{"compound": "rhombohedral RhRuF6", "space_group": "R-3, #148", "method": "r2SCAN and HSE06", "electronic part of the relative permittivity (εel)": 3.91, "lattice contribution to the permittivity ε_latt": 1.44, "RI": 1.98, "birefringence": 0.085, "reflectivity below the band gap": 0.108, "electronic polarisability [Å³ per formula unit]": 11.3}
{"compound": "YScO3(110) [Pnma]/1L MoS2 interface", "method": "r2SCAN+rVV10", "remark": "an idealized interface; this method failed its lab check", "inverse interfacial capacitance density in the optical limit [m²/F]": 8.6, "clamped-ion equivalent oxide thickness change ΔEOT [Å]": 3.0}
{"compound": "monoclinic Cu3PSe3S", "space_group": "Cm, #8", "method": "an optimally tuned hybrid (PBE-based)", "tuned amount of Fock exchange in the short range [%]": 25.2, "second central moment of the Wannier function used in the tuning procedure [Å²]": 3.14}
{"compound": "monoclinic TlHgCdCl5", "space_group": "C2/c, #15", "method": "r2SCAN+rVV10", "electric field gradient Vzz at Tl [×10²¹ V/m²]": 10.1, "Tl quadrupolar asymmetry parameter ηQ": 0.37, "electric field gradient Vzz at Cd [×10²¹ V/m²]": -6.16, "Cd quadrupolar asymmetry parameter ηQ": 0.58}
{"compound": "monoclinic Rb3Ca2RhO6", "space_group": "C2/m, #12", "method": "DFT (r2SCAN)", "net spin moment [μB per atom]": 0.2}
{"compound": "hexagonal MgCu2Zn3", "space_group": "P63/mmc, #194", "method": "DFT (r2SCAN)", "nearest-neighbour Cu–Zn distance [Å]": 2.46, "nearest-neighbour Mg–Zn distance [Å]": 2.69}
{"compound": "cubic PtAgBi", "space_group": "F-43m, #216", "method": "DFT (r2SCAN)", "450 nm reflectance [%]": 43, "550 nm reflectance [%]": 40, "633 nm reflectance [%]": 50, "650 nm reflectance [%]": 53}
{"compound": "orthorhombic Cd3GeS3Te", "space_group": "Amm2, #38", "system": "(001) plane strained biaxially by -4.5%", "method": "hybrid DFT (HSE06)", "longest Te bond length in the first coordination shell [Å]": 2.855, "out-of-plane strain normal to (001) [%]": 7.910}
{"compound": "rhombohedral Na2Mg(CO3)2", "space_group": "R-3, #148", "observed": "volume 10.52 Å³/atom (diffraction)", "method": "revPBE", "volume [A^3/atom]": 11}
{"compound": "skutterudite IrP3", "space_group": "Im-3", "system": "C on P's site, in the growth that favours it most", "method": "r2SCAN with HSE06 band edges", "formation energy (EF = Eg/2) [eV]": 2.27}
{"compound": "V5Ga2C3", "space_group": "R-3m", "method": "DFT (r2SCAN)", "E_form [eV per atom]": -0.6}
{"compound": "tetragonal KBa4Sb3O", "space_group": "I4/mcm, #140", "method": "r2SCAN+rVV10", "n(Sb 5p) per atom summed over filled states": 4.5, "occupied Sb 5p band center relative to the valence band maximum [eV]": -1.04, "n(O 2p) per atom summed over filled states": 5.3, "occupied O 2p band center relative to the valence band maximum [eV]": -2.66}
{"compound": "trigonal HgScTc2O8", "space_group": "P-3m1, #164", "method": "r2SCAN+rVV10", "magnetic polarization J [T]": 0.040, "spin polarization at the Fermi level [%]": 50}
{"compound": "half-Heusler NbRuSb", "space_group": "F-43m", "method": "DFT (r2SCAN)", "theoretical density [g/cm3]": 8.96, "decomposition energy (negative if stable) [meV atom⁻¹]": -214, "E_coh per atom [eV per atom]": 5.60}
{"compound": "rhombohedral NaCa2NpO6", "space_group": "R3, #146", "method": "DFT (r2SCAN)", "nearest-neighbour Np–O distance [Å]": 2.01, "nearest-neighbour Ca–O distance [Å]": 2.30, "nearest-neighbour Na–O distance [Å]": 2.33}
{"compound": "triclinic C6H12O12·2H2O", "space_group": "P-1, #2", "method": "r2SCAN+rVV10 shifted to the HSE06 gap", "E_onset (direct absorption, α = 1/μm) [eV]": 8.01, "theoretical absorption threshold measured from the band-gap energy [eV]": 1.16, "E_onset (direct absorption, α = 10/μm) [eV]": 8.98, "589 nm absorption coefficient due to k-conserving transitions [per μm]": 0.00, "maximum theoretical PV efficiency for a 0.5-micrometer-thick absorber (direct absorption only) [%]": 0.0}
{"compound": "orthorhombic GdNiSn", "space_group": "Pnma, #62", "method": "DFT (r2SCAN)", "interband ε2 at 0.5 eV": 40, "interband ε2 at 0.75 eV": 24, "interband ε2 at 1 eV": 20, "interband ε2 at 1.25 eV": 18, "interband ε2 at 1.5 eV": 18, "interband ε2 at 2 eV": 16}
{"compound": "Co3Fe2Ni2", "space_group": "Imm2", "system": "at 15 GPa", "method": "DFT (PBEsol)", "average DOS within approximately ±0.2 eV of the Fermi level [states/eV per atom]": 1.432, "spin polarisation in the vicinity of the Fermi level [%]": -8.94, "maximum spin magnetic moment on a single atom [μB]": 1.673}
{"compound": "monoclinic Lu2GeO5", "space_group": "C2/c, #15", "method": "DFT (r2SCAN)", "incompressibility [GPa]": 88}
{"compound": "VNi", "space_group": "Pm-3m", "method": "PET-OMat-S (machine-learned potential)", "remark": "doubtful: the cell is unstable against strain in DFT", "C11 [GPa]": 156.5, "C12 [GPa]": 193.6, "C44 [GPa]": 67.00}
{"compound": "hemimorphite (Zn4Si2O7(OH)2·H2O)", "system": "electron carriers", "method": "HSE06+SOC", "Seebeck coefficient S at room temperature and doping concentration 1e+18 cm⁻³ [μV K⁻¹]": -386, "Seebeck coefficient S at room temperature and doping concentration 1e+19 cm⁻³ [μV K⁻¹]": -197, "Seebeck coefficient S at room temperature and doping concentration 1e+20 cm⁻³ [μV K⁻¹]": -60}
{"compound": "rhombohedral Ba2Hf7O16", "space_group": "R-3, #148", "system": "neutral vacant Hf site, 18f site at (0.0, 0.37, 0.88), Hf-rich conditions", "method": "DFT (r2SCAN)", "change in total magnetization [μB]": 0.0}
{"compound": "CsLiCeS3", "space_group": "P21/m", "method": "hybrid DFT (HSE06)", "theoretical VBM–CBM gap [eV]": 2.2}
{"compound": "Ba2NbO4", "space_group": "P4/mmm", "method": "DFT (r2SCAN)", "shear modulus μ [GPa]": 64, "tensile modulus [GPa]": 164}